Calculated properties

crystal & space group & system & method & remark & result & lab value \\
\hline
YPt5 & Cmmm & - & r2SCAN & - & ρλ along the worst axis 13.2 ×10⁻¹⁶ Ω m² & - \\
trigonal scandium aluminum nitride Sc$_{2}$AlN$_{3}$ & P-3m1 & - & r2SCAN & - & calculated band-gap energy 0.76 eV & - \\
tetragonal intermetallic La$_{2}$FeRuAl$_{6}$ & P4/mmm & SL with (m, n) = (2, 2) & N12 & - & E$_{f}$ -0.56 eV per atom & - \\
Y3AuN & Cmcm & - & r2SCAN & - & incompressibility 93 GPa & - \\
monoclinic Al$_{2}$BiSbTe$_{4}$ & P2/m & - & r2SCAN & - & unit-cell parameter a 7.265 Å; lattice parameter b 4.100 Å; cell length c 7.904 Å; ρ$_{calc}$ 6.585 g/cm^3; mean nearest-neighbour distance 2.953 Å; β angle of the conventional unit cell 106.5 deg & - \\
Lu2AlNbO7 & Cm & +1.6% biaxial strain in the (001) plane & vdW-DF-cx & - & m$_{h}$* (harmonic average over directions) 3.711 m_e; strain energy per atom 4.358 meV per atom; mean in-plane stress σ$_{∥}$ (positive = tensile) 3.062 GPa & - \\
monoclinic zirconium iridium germanide Zr$_{2}$Ir$_{2}$Ge & C2/c & - & r2SCAN & - & Zr 4d electron count per atom (filled states) 2.9; DOS-weighted average of E − E$_{F}$ over occupied Zr 4d states -2.62 eV; Ir 5d electron count per atom (filled states) 8.0; DOS-weighted average of E − E$_{F}$ over occupied Ir 5d states -3.10 eV; Ge 4s electron count per atom (filled states) 1.4; DOS-weighted average of E − E$_{F}$ over occupied Ge 4s states -9.66 eV & - \\
L21 MnCo$_{2}$Sn & - & - & optB88-vdW & - & electronic DOS in a window of about ±0.4 eV centered on the Fermi energy 0.436 states/eV per atom; spin polarization near the Fermi level 47.39 %; maximum site-projected spin moment 3.203 μB & ordered moment = 4 μB (L2_1, for Mn) \\
Mg2ZnCdPt2O8 & Imm2 & +1% uniaxial strain along [010] & PBEsol & - & lowest q = 0 optical phonon frequency ν$_{opt}$ (minus sign if imaginary) 107.6 cm^-1 & - \\
monoclinic intermetallic La$_{2}$MgIr$_{2}$ & C2/c & - & r2SCAN & - & La 5d projected DOS at the Fermi level (states/eV per La atom) 0.44; La 4f projected DOS at the Fermi level (states/eV per La atom) 0.044; Ir 5d projected DOS at the Fermi level (states/eV per Ir atom) 0.22 & - \\
orthorhombic magnesium aluminum silicide MgAlSi & Pnma & - & r2SCAN & - & Al 3p electron count per atom (filled states) 2.3; DOS-weighted average of E − E$_{F}$ over occupied Al 3p states -5.06 eV; Si 3p electron count per atom (filled states) 3.5; DOS-weighted average of E − E$_{F}$ over occupied Si 3p states -3.81 eV & - \\
rhombohedral In$_{2}$(PCl$_{3}$)(PF$_{6}$)$_{2}$ & R3 & - & r2SCAN+rVV10 & - & total magnetic moment per atom 0.00 μB/atom & - \\
orthorhombic potassium zirconium oxide K$_{2}$ZrO$_{3}$ & Pnma & - & r2SCAN & - & clamped-ion dielectric permittivity ε(∞) 2.94; ionic dielectric constant ε$_{ion}$ 5.62; refractive index 1.71; birefringence δ 0.125; sub-bandgap reflectance 0.069; electronic polarizability 10.0 Å³ per formula unit & - \\
orthorhombic chromium carbide Cr$_{3}$C$_{2}$ & Cmcm & - & PBEsol & - & shear modulus of elasticity 159 GPa; elastic modulus (E) 412 GPa & Cr3C2 (Pnma): shear modulus = 182 GPa (polycrystal, ultrasonic interferometry); Cr3C2 (orthorhombic, Pnma): Young's modulus = 380 GPa \\
monoclinic SbAs$_{2}$P & Pm & - & r2SCAN+rVV10 & - & ε$_{2}$^inter(3 eV) 20; ε$_{2}$^inter(5 eV) 14 & - \\
monoclinic CsThS$_{2}$F & P2$_{1}$/m & - & r2SCAN+rVV10 & - & electron effective mass along the b axis 0.75 m_e; m$_{e}$*[001] 1.1 m_e & - \\
trigonal titanium molybdenum silicide Ti$_{3}$MoSi$_{2}$ & P-3m1 & - & r2SCAN & - & average volume per atom 14.8 Å^3/atom & - \\
Sr3CaN4H2 & P1 & - & HSE06 & - & average volume per atom 17.1 Å^3/atom & - \\
1L MoSe$_{2}$ supported on Cd (0001) & - & - & r2SCAN+rVV10 with HSE06 band edges & this method failed a lab check: a barrier's change between two contacts, against spectra & Schottky barrier to the conduction band 0.37 eV; Schottky barrier to the valence band 1.435 eV & - \\
hexagonal hafnium silicide Hf$_{5}$Si$_{3}$ & P6$_{3}$/mcm & - & r2SCAN & - & mean on-site interatomic force constant (IFC) for Hf 191 N/m; mean on-site interatomic force constant (IFC) for Si 165 N/m & - \\
hexagonal beryllium oxide BeO & P6$_{3}$/m & - & r2SCAN & - & pressure shift rate of the highest-frequency vibrational mode 6.8 cm-1/GPa; γ$_{i}$ of the highest-frequency mode 1.15; minimum of −∂ln ω$_{i}$/∂ln V over modes with ω$_{i}$ ≥ 50 cm-1 -0.55; bulk modulus (K) 180 GPa & BeO (P63mc): bulk modulus = 220.1 GPa (adiabatic) \\
hexagonal sodium magnesium osmium hydride NaMg$_{4}$Os$_{2}$H$_{13}$ & P6$_{3}$/mmc & - & r2SCAN & - & EFG tensor eigenvalue V$_{zz}$ for Na -2.67 ×10²¹ V/m²; η$_{Q}$(Na) 0.00; unsigned quadrupole coupling constant (QCC) of Na 6.72 MHz; maximum sodium nuclear quadrupole resonance (NQR) frequency 3.36 MHz & - \\
monoclinic ScIn$_{2}$SbTe$_{6}$ & Pm & - & r2SCAN+rVV10 & - & electron band mass 0.48 m_e & - \\
tetragonal strontium oxide SrO$_{2}$ & I4/mmm & - & RPBE & - & E$_{f}$ -1.70 eV per atom & formation enthalpy = -630.9 kJ/mol (298 K) \\
Fm-3m NdSe(100) on Pm-3m MgAu(110) & - & - & r2SCAN+rVV10 & - & work of separation (WoS) 1.25 J/m²; minimum distance across the interface d$_{min}$ 2.95 Å; junction contact potential -1.65 eV & - \\
(110)-oriented tetragonal intermetallic BaYIn$_{2}$ surface & P4/mmm & 13.8 Å thin film & PBEsol & - & electronic DOS in a window of about ±0.2 eV centered on the Fermi energy 0.799 states/eV per atom & - \\
orthorhombic P$_{2}$O$_{5}$ & Fdd2 & V$_{\mathrm{O}}$, Wyckoff 16b, (x, y, z) = (0.08, 0.31, 0.02) & r2SCAN with HSE06 band edges & further charges may be stable & emission FWHM at 300 K for electron capture in charge state +2 1.04 eV & - \\
tetragonal barium rhodium germanide BaRhGe & P4/nmm & - & r2SCAN+rVV10 & - & layer thickness between outermost atomic planes 5.59 Å; relaxation strain of the exfoliated layer 0.0 %; bulk interlayer spacing 9.68 Å; nearest atom-pair distance across the interlayer gap 4.96 Å & - \\
tetragonal copper cadmium gallium telluride CuCd$_{2}$GaTe$_{4}$ & I-42m & hole transport & r2SCAN + spin-orbit coupling & The undoped crystal's own electrons and holes change the coefficient by 10 μV/K or more up to 10¹⁹ per cm³ at 900 K, and the second set's often at heavier doping and lower temperature too. Those values hang on the gap, and on giving electrons and holes the same relaxation time. r2SCAN usually makes a gap too narrow. HSE06 gives these bands a gap of 1.09 eV & thermopower S with 1e+18 carriers/cm³ at 900 K 140 uV/K; thermopower S with 1e+19 carriers/cm³ at 900 K 417 uV/K; thermopower S with 1e+20 carriers/cm³ at 900 K 239 uV/K; thermopower S with 1e+21 carriers/cm³ at 900 K 95 uV/K & - \\
monoclinic CaYO$_{2}$(O$_{2}$) & Cm & - & r2SCAN & - & Y 4d electron count per atom (filled states) 1.2; occupied Y 4d band center relative to the valence band maximum -1.98 eV; O 2p electron count per atom (filled states) 4.6; occupied O 2p band center relative to the valence band maximum -2.42 eV & - \\
zircon ScVO$_{4}$ & - & Va$_{\mathrm{O}}$ & r2SCAN with HSE06 band edges & further charges may be stable & (0/+1) CTL above the VBM 3.54 eV; donor ionization energy (0/+1) 0.62 eV & - \\
orthorhombic titanium boride Ti$_{3}$B$_{4}$ & Immm & - & r2SCAN & - & rms Fermi velocity 4.50 10⁵ m/s; intraband plasma frequency for a-axis polarisation 5.17 eV; ħω_p,b 3.44 eV; unscreened plasma frequency along c 3.21 eV & - \\